Computed values

crystal; symmetry; system; method; remark; result; observed
LiNbTe2; P6_3/mmc; (0001) slab; r2SCAN+rVV10; -; surface energy per unit area 0.53 J m⁻²; -
BaNiO5Sr3; R3m; -; r2SCAN+U; -; ΔEf -2.50 eV atom⁻¹; -
BiKTl2; Fm-3m; (110) slab, 8.6 Å thick film; PBE+D3; -; E_vac − EF 3.06 eV; -
Ag3Se4V; I-43m; -; PBEsol; -; theoretical bandgap 0.00 eV; -
beta-Sn; I41/amd; +0.8% biaxial strain in the (001) plane; WC; -; lowest Γ-point phonon frequency excluding acoustic modes (imaginary reported as negative) 38.49 cm-1; -
CuO2Pt; Pmna; -; r2SCAN; -; K0 183 GPa; -
InP; -; uniaxially strained by -0.5% along [111]; Vashishta (force field); -; "strain energy Es 0.187 meV atom⁻¹; σ (uniaxial, tension positive) -0.472 GPa"; -
Pb3O2Br2; Pnma; -; r2SCAN+rVV10, averaged at 300 K; -; average hole effective mass 3.44 m0; -
InGaPSb; R3m; (11-20) surface, 8.6 Å film; PBE; -; "average nearest-neighbour interatomic distance 2.532 Å; film thickness t from the outermost nuclear positions 7.733 Å; minimum nearest-neighbour distance 2.399 Å"; -
CsAcI4; P2/c; -; PBE; -; "crystallographic density Dx 3.91 g/cc; energy above the convex hull of competing phases 30 meV atom⁻¹; E_coh 3.18 eV atom⁻¹"; -
tetragonal ClOY; -; -; optB86b-vdW; -; ΔEf -3.35 eV atom⁻¹; formation enthalpy -1005 kJ/mol (powder, 298 K, solution calorimetry in 4 N HCl)
Mg4PS4Sc; P4_2/m; -; HSE06; -; magnetic moment 0.00 μB/atom; -
CN2Ta3; Ama2; -; PBEsol; -; electronic density of states near the Fermi level (within about 0.4 eV) 0.224 states/eV per atom; -
BaBrNbO3; I4mm; -; r2SCAN+rVV10; -; theoretical minimum direct energy gap 2.55 eV; -
Y2Co2In; Cmmm; -; r2SCAN; -; theoretical bandgap 0.00 eV; -
2H-CGe; -; pressure: 4.5 GPa; GW (G0W0@PBEsol); -; theoretical bandgap 3.18 eV; -
Na2O2Pt; Immm; -; HSE06; -; theoretical minimum direct energy gap 3.58 eV; -
BiSbSnTe4; -; isolated sheet, 2L, θ = 180°, Te aligned over a deeper Te atom; HSE06@PBE; -; theoretical lowest direct bandgap 0.735 eV; -
BiCs; P4/mmm; -; r2SCAN; -; K0 22 GPa; -
stumpflite (PtSb); -; -; PBEsol; without LO-TO splitting; highest optical phonon frequency at Γ 188 cm-1; -
CsGaSe2-mC16; C2/c; -; r2SCAN, of the electrons alone, at long wavelengths; -; "n_max − n_min 0.251; n 2.044"; -
NaLiTe2; Pmma; -; r2SCAN+rVV10; -; ΔEf -0.78 eV atom⁻¹; -
MgSbSn3Te3; Pm-3m; -; PBEsol with the coupling to phonons; -; Sommerfeld coefficient 8.55 mJ/(mol K²); -
Na2O7Zn6; C2/m; -; r2SCAN; -; "crystallographic density Dx 4.98 g/cc; energy above the convex hull of competing phases 50 meV atom⁻¹; E_coh 3.62 eV atom⁻¹"; -
calcite-type BInO3; -; -; HSE06, on the structure from r2SCAN, of the electrons alone, at long wavelengths; -; "n (HSE06) 1.818; HSE06-calculated refractive-index anisotropy Δn 0.101"; refractive index 1.7521 (along c, minimum-deviation prism)
LaO6TaZr; P321; -; r2SCAN; without LO-TO splitting; highest optical phonon frequency at Γ 789 cm-1; -
KSrP; P-62m; -; r2SCAN; -; "Fröhlich electron–LO-phonon coupling constant α for the conduction band 1.07; electron Fröhlich polaron binding energy E_pol 31.9 meV; Fröhlich polaron coupling constant αh of valence-band holes 1.77; binding energy of the large hole polaron 53.9 meV; mean longitudinal optical phonon energy ħω_LO 29 meV; optical dielectric constant entering the Fröhlich polaron model 5.93"; -
La3Tl5; Cmcm; -; r2SCAN+rVV10; -; "crystallographic density Dx 10.10 g/cc; energy above the convex hull of competing phases -43 meV atom⁻¹; E_coh 3.62 eV atom⁻¹; DOS at the Fermi level 0.59 per eV per atom"; -
MoN2Ti; P-6m2; -; PBEsol; -; lowest Γ-point phonon frequency excluding acoustic modes (imaginary reported as negative) 246.7 cm-1; -
BaP3; P21/c; -; r2SCAN+rVV10; -; "crystallographic density Dx 3.83 g/cc; energy above the convex hull of competing phases 12 meV atom⁻¹; E_coh 4.05 eV atom⁻¹"; -
Rb2LiGaF6; P-3m1; -; r2SCAN; -; magnetic moment 0.00 μB/atom; -
C2SiTa; P3m1; -; PET-MAD-S 1.6 (machine-learned potential); -; lowest Γ-point phonon frequency excluding acoustic modes (imaginary reported as negative) 86.17 cm-1; -